Computed values

compound  symmetry  case  functional  remark  result  experiment
AgCuCr4Se8  F-43m  -  DFT (r2SCAN)  -  d_NN(Cu–Se) 2.41 Å; d_NN(Cr–Se) 2.51 Å; d_NN(Ag–Se) 2.52 Å  -
La4NPd  C2/c, no. 15  -  DFT (r2SCAN)  -  La 5d orbital occupancy per atom 2.0; band center ε_5d − E_F of occupied La states -1.55 eV; La 4f orbital occupancy per atom 0.2; band center ε_4f − E_F of occupied La states -1.81 eV; Pd 4d orbital occupancy per atom 9.2; band center ε_4d − E_F of occupied Pd states -3.43 eV  -
AlBa4Mg3  P4/mmm, no. 123  -  DFT (r2SCAN)  -  hyperbolic window width 0.00 eV; average imaginary part of the interband relative permittivity (800–2500 nm) 27  -
Ag2CdS3SeSn  Cm, no. 8  -  r2SCAN with spin–orbit coupling  The undoped crystal's own electrons and holes change the coefficient by 10 μV/K or more up to 10¹⁸ per cm³ at 600 K and up to 10¹⁹ at 900 K, and the second set's often at heavier doping and lower temperature too. Those values, of which some even have their sign reversed, hang on the gap, and on giving electrons and holes the same relaxation time. r2SCAN usually makes a gap too narrow. HSE06 gives these bands a gap of 1.14 eV  relaxation-time-normalized electrical conductivity of the undoped crystal at room temperature 6.9e-05 ×10¹⁸ per Ω m s; relaxation-time-normalized electrical conductivity of the undoped crystal at 600 K 0.032 ×10¹⁸ per Ω m s; relaxation-time-normalized electrical conductivity of the undoped crystal at 900 K 0.32 ×10¹⁸ per Ω m s  -
t-LaNbO4  -  vacancy on the lanthanum sublattice (VLa)  r2SCAN with HSE06 band edges  further charges may be stable  number of unpaired electrons in the +2 charge state 1; number of unpaired electrons in the +1 charge state 2; number of unpaired electrons in the -2 charge state 1; number of unpaired electrons in the -3 charge state 0.00  -
Hf4Si4TaTi  P4/m, no. 83  -  DFT (LDA)  -  density of states N(E) averaged over approximately E_F ± 0.4 eV 0.637 states/eV per atom  -
GdPaTe4  Imm2  155Gd Mössbauer spectrum  r2SCAN+rVV10  -  Gd isomer shift relative to the SmPd3 source 0.61 mm/s; electric quadrupole interaction parameter eQV_zz for gadolinium 2.07 mm/s; zz component of the Gd electric-field-gradient tensor in its principal axis system 4.70 ×10²¹ V/m²; Gd-site field-gradient asymmetry parameter 0.77  -
TiCuSi  Pnma  -  DFT (r2SCAN)  -  vibrational free energy at 50 K 46 meV atom⁻¹; vibrational free energy at 100 K 44 meV atom⁻¹; vibrational free energy at 200 K 32 meV atom⁻¹; vibrational free energy at 298 K 12 meV atom⁻¹; vibrational free energy at 600 K -93 meV atom⁻¹; vibrational free energy at 1000 K -290 meV atom⁻¹  -
Cu3Ni2Y  P6/mmm, no. 191  -  DFT (r2SCAN)  -  free-carrier plasma frequency 4.14 eV; √⟨v_F²⟩ 5.15 ×10⁵ m/s; bulk resistivity × electron mean free path 16.6 ×10⁻¹⁶ Ω m²; ħω_p,min 4.04 eV; largest principal plasma frequency 4.33 eV; resistivity × MFP along the best axis 14.3 ×10⁻¹⁶ Ω m²  -
SiY  P2_1/m, no. 11  -  GAM  -  volume per atom 20.3 Å³/atom  -
CuGa3P2Se2  P-4m2  -  DFT (r2SCAN)  -  E_form -0.54 eV/atom  -
Sn(101) contact to 1L-α-In2Se3 (tetrahedral In down)  -  -  r2SCAN+rVV10  -  rigid work of separation 0.293 J m⁻²; interlayer distance 3.203 Å; work function Φ of the contact 4.303 eV; vacuum-level shift ΔE_vac upon sheet adsorption 1.353 eV  -
BeCN2  I-4m2, no. 119  -  DFT (r2SCAN)  -  maximum thickness-shear electromechanical coupling coefficient k² 1.1 %; maximum clamped-film piezoelectric constant e_31,f 0.45 C m⁻²; energy-harvesting figure of merit FOM_max 2.2 GPa  -
In2Te4V  P-3m1, no. 164  -  r2SCAN+rVV10  -  elastic constant C11 64.0 GPa; elastic constant C12 23.3 GPa; elastic constant C13 13.3 GPa; elastic constant C33 43.3 GPa; elastic constant C44 10.3 GPa; elastic constant C14 0.1 GPa  -
H9ReSr  P6_3/mmc, no. 194  -  DFT (r2SCAN)  -  elastic constant C11 64.3 GPa; elastic constant C12 21.6 GPa; elastic constant C13 23.5 GPa; elastic constant C33 90.2 GPa; elastic constant C44 17.2 GPa  -
RbS4TlY2  P-6m2, no. 187  -  DFT (PBEsol)  -  lowest zone-center optical phonon frequency (negative if imaginary) 42.17 cm^-1  -
F6Fr2KRh  Fm-3m, no. 225  -  r2SCAN shifted to the HSE06 gap  -  direct absorption onset at α = 10 μm⁻¹ 7.75 eV; 589 nm absorption coefficient due to k-conserving transitions 0.00 per μm; ideal solar cell efficiency for a 0.5 μm thick absorber with direct absorption only 0.0 %  -
perovskite KCuF3  I4/mcm  at 300 K  DFT (r2SCAN)  -  lattice thermal conductivity 2.0 W m-1 K-1; κ_L (isotopically pure) 2.0 W m-1 K-1; lattice thermal conductivity at a grain size of 100 nm 1.9 W m-1 K-1; phonon thermal diffusivity 0.73 mm²/s; volumetric specific heat at constant volume 2.79 MJ/(m³ K); heat-capacity-weighted relative anharmonic linewidth (% of phonon frequency) 6.1  -
antiperovskite InLa3O  Pm-3m, no. 221  -  DFT (r2SCAN)  -  magnetization M 0.00 μ_B/atom  -
AgAlTe2  I-42d, no. 122  silver–aluminum anti-site defect pair, charge: 0  r2SCAN+rVV10  -  site-exchange energy for two neighboring atoms 1.33 eV  -
O4Se2TeZn3  P2_1, no. 4  -  r2SCAN+rVV10  -  E_form -1.11 eV/atom  -
N6Nb4V  P6_322, no. 182  double counting: fixed, bands: pbesol, kelvin: 600  PBEsol+DMFT at 600 K with a fixed double counting  -  magnetic-ion share of the DMFT DOS at the gap edge where that share is smaller (0 if gapless or if a wide band sets the gap) 0.00 %  -
CrFeLi2O4  C2/m, no. 12  -  r2SCAN+U  -  free energy of adsorption ΔG_ads of OH 1.47 eV; oxygen evolution overpotential η 0.80 V; reaction free energy of the OH* → O* step 2.03 eV  -
LaPO4  P21/c  -  DFT (r2SCAN)  -  E_form -3.30 eV/atom  formation enthalpy = -3.445 eV/atom (powder, 298 K, oxide melt solution calorimetry)